AsGePZn in Cc, no. 9, free holes by HSE06 + spin-orbit coupling → thermoelectric power (TEP) at 300 K with doping of 1e+18 per cubic centimetre 407 μV K⁻¹, thermoelectric power (TEP) at 300 K with doping of 1e+19 per cubic centimetre 235 μV K⁻¹, thermoelectric power (TEP) at 300 K with doping of 1e+20 per cubic centimetre 111 μV K⁻¹, thermoelectric power (TEP) at 300 K with doping of 1e+21 per cubic centimetre 41 μV K⁻¹
Co3Fe3Si2 in R3m, no. 160 by r2SCAN + spin-orbit coupling → total spin magnetisation (μ₀M_spin) 1.48 T [measured: Fe1.5Co1.5Si (alloy, Fm-3m): saturation moment per atom = 1.405 μB (1.8 K, SQUID magnetometry)]